Simulation summary

formula	space group	system	experiment	method	result
CuF5Tl3	C2/c	-	-	the learned potential PET-MAD, at its own relaxed structure and not DFT's	MLIP-relaxed volume 17.44 Å^3/atom; ML-potential formation energy E_form -1.819 eV per atom; ΔE above competing phases (ML potential) 28 meV atom⁻¹
indium(II) telluride	-	2D form	-	AM05	ionisation energy 5.34 eV
cesium hexafluorovanadate(V)	Cmc21	-	-	HSE06	calculated band gap Eg 5.17 eV
AuCsK2O2	Pnnm	-	-	HSE06	calculated minimum direct energy gap 2.97 eV
elemental silicon	-	(001) surface, 21.7 Å film, hydrogen-capped	-	HSE06@PBE	surface ionisation energy 5.11 eV
potassium hexafluorobismuthate(V)	Fm-3m	-	-	r2SCAN	theoretical density 3.03 g/cm^3; energy above the convex hull of competing phases 22 meV atom⁻¹; cohesive energy of the solid 3.42 eV per atom
RhS3Sc	R-3	-	-	r2SCAN	calculated band gap Eg 1.18 eV
CaMgO2	R-3m	-	-	PBEsol	harmonic mean of the directional hole effective masses 0.882 m0; G_Hill 86.74 GPa; Young's modulus (Voigt–Reuss–Hill average) 213.6 GPa; elastic stiffness c11 241.4 GPa; elastic stiffness c12 81.65 GPa
CGd3Pb	Pm-3m	-	-	r2SCAN	shear modulus of elasticity 55 GPa; Young modulus 134 GPa
potassium pentafluoromanganate(III)	P4/mmm	transition: Néel	-	r²SCAN+U fit to orders	Curie-Weiss temperature from energy mapping -190 K
AlH3Rb2	P63mc	-	-	r2SCAN	atomic volume 24.3 Å^3/atom
ClF2GeNa	P21/m	-	-	r²SCAN+rVV10	Fröhlich polaron coupling constant αe of conduction-band electrons 5.13; large electron polaron binding energy 190.0 meV; Fröhlich αh 5.33; large hole polaron binding energy 195.4 meV; ⟨ħω_LO⟩ 34 meV; static relative permittivity εs entering the polaron model 8.7
Mn10Na23O36Tb3	P1	-	-	r²SCAN+U	theoretical density 4.55 g/cm^3; energy above the convex hull of competing phases 50 meV atom⁻¹
BaLuPt2	Pmn21	-	-	r2SCAN	theoretical density 11.70 g/cm^3; energy above the convex hull of competing phases 60 meV atom⁻¹; cohesive energy of the solid 5.51 eV per atom; electronic DOS g(EF) 0.53 per eV per atom
HfNaTe3Zr	R3m	-	-	r2SCAN	net magnetic moment μ 0.00 μB/atom
Br2I2Nb	Immm	-	-	r²SCAN+rVV10	atomic volume 32.6 Å^3/atom
Nb-doped WSe2 (10^20.51 cm⁻³) grown at 1100 °C with an anion share of 0.7	-	-	-	r²SCAN	log₁₀(p/cm⁻³) 20.51; acceptor level measured from the valence-band edge 0.0823 eV; solid solubility as log10(atoms/cm³) 21.08; thermodynamic supersaturation -0.383 eV
HoO3V	Pnma	-	-	r2SCAN	ΔHf -3.34 eV per atom
BaPa2O6	R32	-	-	r2SCAN	net magnetic moment μ 0.00 μB/atom
CrF4K	P4/mbm	-	-	PBE	magnetic polarisation J (μ_0M) from DFT-PBE 0.00 T
BaSb2S4	Imm2	-	-	r²SCAN+rVV10	theoretical density 4.48 g/cm^3; energy above the convex hull of competing phases 77 meV atom⁻¹; cohesive energy of the solid 3.81 eV per atom
Pd3Se4Tl2	Fmmm	-	-	r²SCAN+rVV10	theoretical density 8.13 g/cm^3; energy above the convex hull of competing phases 17 meV atom⁻¹; cohesive energy of the solid 3.62 eV per atom
titanium(III) oxyfluoride	P21/m	-	-	r²SCAN+rVV10	bulk modulus B0 71 GPa
lautite (AsCuS)	-	-	AsCuS (lautite, Pna21): density = 4.9 g/cm³ (measured)	r2SCAN	theoretical density 4.90 g/cm^3; energy above the convex hull of competing phases -24 meV atom⁻¹; cohesive energy of the solid 3.48 eV per atom; electronic DOS g(EF) 0.02 per eV per atom
trimagnesium diantimonide	P-3m1	-	volume = 26.18 Å³/atom (diffraction)	r²SCAN+rVV10	atomic volume 25.9 Å^3/atom
TaNbSe2Cl2	Pmn21	-	-	optB86b-vdW	atomic volume 20.8 Å^3/atom
C2I7Y6	C2/m	-	-	r²SCAN+rVV10	calculated band gap Eg 0.00 eV
CNNbTi	P4/mmm	-	-	r²SCAN+D3(BJ)	bulk modulus B0 309 GPa
CsGeLuO4	Pnma	-	-	HSEsol	net magnetic moment μ 0.00 μB/atom
ClFIRb	Cm	-	-	r²SCAN+rVV10	maximum M2 (longitudinal acoustic mode) 127.9 10⁻¹⁵ s³/kg; max. Brillouin FOM (n⁷p²/ρv) 841.6 10⁻⁹ m² s/kg
AuCu3-type In3Y	Pm-3m	-	band gap = 0 eV (L1_2, a metal, no gap)	PBE	calculated band gap Eg 0.00 eV
ordered Sn0.5Ge0.5Te	Cm	(010) surface, 4.3 Å film	-	PBEsol	calculated smallest valence-to-conduction band gap at the same k-point 0.604 eV